compound, space group, case, method, remark, result, experimental value
CaLaCrTiO6, Pc, -, r2SCAN with spin–orbit coupling, -, μ_orb of Cr (spins ∥ b) -0.025 μ_B, -
Na4GaRh3S8, R-3m, -, r2SCAN, -, electron effective mass in the ab plane 0.41 m_e; c-axis electron effective mass 0.90 m_e, -
HfZnGa2, C2/m, -, r2SCAN+D3(BJ)-ATM, -, "near-Fermi-level density of states (DOS, window half-width ≈ 0.4 eV) 0.247 states/eV per atom", -
GaAlO3, R32, V_{Ga}, HSE06, further charges may be stable, zero-phonon energy for electron capture at a centre of charge -2 3.95 eV; reorganization energy for electron capture by the q = -2 defect 1.43 eV; average phonon energy for electron capture in charge state -2 73 meV; lower bound on the HR factor for electron capture at charge -2 19.7; classical electron capture barrier for charge state -2 1.11 eV; photoluminescence peak energy for radiative recombination of a conduction-band electron with the defect in charge state -2 2.52 eV, -
Ti4Fe5Zn, P4/mmm, -, r2SCAN with spin–orbit coupling, -, magnetocrystalline anisotropy constant 0.43 MJ/m³; anisotropy energy E_ani 0.073 meV per magnetic atom; κ (magnetic hardness) 1.72; theoretical limit of the magnetic energy product (BH)_max 36 kJ/m³; spin-only saturation magnetization μ₀M_s 0.43 T, -
MgFeIr2(001) surface, P4/mmm, -, r2SCAN, -, O adsorption energy (r2SCAN) -1.36 eV; N adsorption energy (r2SCAN) -0.24 eV; E_ads(N) − E_ads(O) (r2SCAN) 1.12 eV, -
Y2Ru2Zn, Immm, -, r2SCAN, -, lowest zone-centre optic mode frequency (negative when imaginary) 105.2 cm⁻¹, -
Mg3WO6, R-3, interstitial H, r2SCAN with HSE06 band edges, -, number of unpaired electrons (q = +1) 0.00; number of unpaired electrons (q = 0) 1; number of unpaired electrons (q = -1) 0.00, -
iron monoboride (110) grown on PdCoO2 (01-12), -, -, r2SCAN+rVV10, -, work of separation 2.67 J/m²; minimum atom–atom distance between film and substrate 1.41 Å; ΔΦ (film relative to the substrate) -0.22 eV, -
Mg2MnAl3S8, R-3m, -, r2SCAN, -, C11 144 GPa; C12 60.1 GPa; C13 48.8 GPa; C33 156 GPa; C44 19.0 GPa; C14 21.7 GPa, -
Zn2GeO4, Imma, -, r2SCAN+D3(BJ), -, atomic volume 10.4 Å³ per atom, Zn2GeO4 (R-3): volume 13.41 Å³/atom (diffraction)
La2Pd3Sn2, C2/m, -, r2SCAN, -, "absorption cross section per particle volume (C_abs/V) for a small sphere immersed in water, 400 to 700 nm 18 μm²/μm³; absorption cross section per particle volume (C_abs/V) for a small sphere immersed in water, 700 to 1350 nm 5.1 μm²/μm³", -
Mg7Ga5, C2/m, -, r2SCAN, -, calculated bandgap energy 0.00 eV, -
C12H16N6O2, C2/c, -, r2SCAN+rVV10, -, "hole band mass in a direction inclined at 18° to [100] 2.4 m_e; b-axis hole mass mh,b 8.0 m_e; hole effective mass at 18° from the c* axis 11 m_e", -
Ti4VGa5, P4/mmm, -, r2SCAN, -, G 78.5 GPa; tensile modulus 194 GPa; ν 0.23; D_calc 6.45 g/cm^3; K 121 GPa; universal elastic anisotropy (AU) 0.78, -
chalcopyrite zinc germanium arsenide, -, on the r2SCAN structure, CAM-B3LYP, -, "calculated smallest direct band-gap energy Eg,dir 3.18 eV", "band gap 1.15 eV (chalcopyrite, at Γ)"
LaZn3As3, Pnma, -, r2SCAN, -, mean net atomic charge of La from Bader analysis 1.70 e; mean net atomic charge of Zn from Bader analysis 0.54 e; mean net atomic charge of As from Bader analysis -1.11 e, -
Co3Rh2Pt2, C2/m, -, r2SCAN, -, D(EF) 0.94 per eV per atom, -
ScGaO3, P6_3cm, -, r2SCAN, -, mean force-constant self-term for Sc 232 N/m; mean force-constant self-term for Ga 320 N/m; mean force-constant self-term for O 221 N/m, -
shandite-type Co3Sn2S2, -, -, r2SCAN, -, reflectivity at 450 nm 43 %; reflectivity at 550 nm 42 %; reflectivity at 633 nm 43 %; reflectivity at 650 nm 43 %, -
CaSnO3, R-3, -4.5% biaxial strain in the (0001) plane, HSE06, -, calculated smallest valence-to-conduction band gap at the same k-point 5.557 eV; harmonic mean of the directional hole effective masses 2.089 m_e; mean in-plane normal stress in the tension-positive convention -15.35 GPa, -
double perovskite Ba2MnWO6, Fm-3m, -, Boltzmann equation in the hybrid HSE06, -, "relative coherence contribution to the lattice thermal conductivity at 300 K (BTE, HSE06) 8.86 %; mean phonon Γ/ω (HSE06, 300 K) 2.5 %", -
U2Ti, P6/mmm, -, r2SCAN, -, atomic volume 18.1 Å³ per atom, -
gadolinium fluoride, P6_3/m, -, PET-OMat-S+D3(BJ) (machine-learned potential), -, elastic constant C44 46.07 GPa; VRH Poisson's ratio 0.310; polycrystalline longitudinal elastic wave velocity vl 3.950 km s⁻¹; S-wave velocity of the polycrystalline material 2.074 km s⁻¹; Debye temperature from elastic constants 284.8 K, -